At the DFT-r2SCAN level, Mg5Ag6Ga (Immm) shows an average QTAIM charge of Mg of 1.56 e, an average QTAIM charge of Ag of -1.31 e and an average QTAIM charge of Ga of 0.04 e.
At the DFT-r2SCAN level, HMnOI (Cmc21) shows a heat of formation of -1.17 eV atom⁻¹.
According to r2SCAN+U, LaCu3Cr4O12 (Im-3) has an effective mass of electrons of 4.20 mₑ.
According to DFT-HSE06, CaSnO3 (R-3) has a lattice thermal conductivity along the a axis at 300 K from the Boltzmann transport equation with HSE06 of 13.35 W/(m·K), a lattice thermal conductivity κ_b at 300 K from HSE06 BTE calculations of 13.35 W/(m·K), a c-axis κ_l at T = 300 K obtained by solving the BTE at the HSE06 level of 9.14 W/(m·K), a Λ at κ_cum/κ_L = 0.5 (HSE06 phonon BTE, 300 K) of 67.1 nm, an average isotopically pure lattice thermal conductivity at 300 K (BTE, HSE06) of 12.13 W/(m·K) and a relative weight of the four-phonon channel in the scattering of phonons that carry heat, from HSE06-based Boltzmann transport at 300 K of 3.3 %. As measured, CaSnO3 (Pnma) has a thermal conductivity of 0.0302 W/(cm K) (317.9 K, specimen density 5.08 g/cm3, 0.57% water absorption, second run) and a thermal conductivity of 0.0333 W/(cm K) (ceramic, 338.6 K, sample density 5.08 g/cm3, water absorption 0.57%, longitudinal heat flow).
At the DFT-r2SCAN level, YGa2 (P6/mmm) shows an electron occupation of the 4d subshell per yttrium atom of 2.0, an occupied Y 4d band center relative to the Fermi level of -2.04 eV, an electron occupation of the 4s subshell per gallium atom of 0.9, an occupied Ga 4s band center relative to the Fermi level of -7.31 eV, an electron occupation of the 4p subshell per gallium atom of 2.4 and an occupied Ga 4p band center relative to the Fermi level of -2.89 eV.
At the r2SCAN with HSE06 band edges level, a Fe dopant on a Ga site in GaAl3N4 (Cm) shows a double donor level (2+/+) above E_v of 0.31 eV, a double donor level (2+/+) below E_c of 4.58 eV, a donor level (+/0) above E_v of 0.93 eV, a donor level (+/0) below E_c of 3.96 eV, an acceptor level (0/−) above E_v of 3.63 eV and an acceptor level (0/−) below E_c of 1.26 eV.
According to r2SCAN+rVV10, Al2TiO5 (010) covered by BaTiF6 (01-12) has a work of separation of 0.768 J/m2, a minimum distance across the interface d_min of 1.87 angstrom and an interface dipole potential step ΔV of -1.41 eV.
According to DFT-r2SCAN, Ti3Cu3Ga2 (Pmmm) has a principal component of the electric field gradient at the gallium site of 5.00 ×10²¹ V/m², a (V_xx − V_yy)/V_zz at the Ga site of 0.12, an abs(C_Q) for Ga of 20.7 MHz and a Ga NQR frequency ν_NQR (highest line) of 10.4 MHz.
At the DFT-r2SCAN level, rutile GeO2 (P42/mnm) (+1% uniaxial strain along [100]) shows an atomic volume of 9.4 Å³/atom. When unstrained GeO2 (P42/mnm) is measured, the volume is 9.26 Å³/atom (diffraction).
At the r2SCAN + spin-orbit coupling level, TaBr2F2 (Immm) shows an energy separation of the spin-split valence bands of 0.00 meV, a valence-band spin-splitting constant of 0.00 eV Å, a conduction-electron spin splitting of 0.00 meV and a linear spin-splitting coefficient of the conduction band of 0.00 eV Å.
At the DFT-HSE06 level, WGe2 (I4/mmm) ((110)-plane biaxial strain: +2.4%, cell clamped out of plane) shows a theoretical band-gap energy of 0.00 eV.
According to DFT-r2SCAN, K2Pd(SO4)2 (P-1) has a formation energy relative to the convex hull of 0.0 meV/atom, a cohesive energy per atom of 4.28 eV atom⁻¹ and a ρ of 2.89 g/cm^3.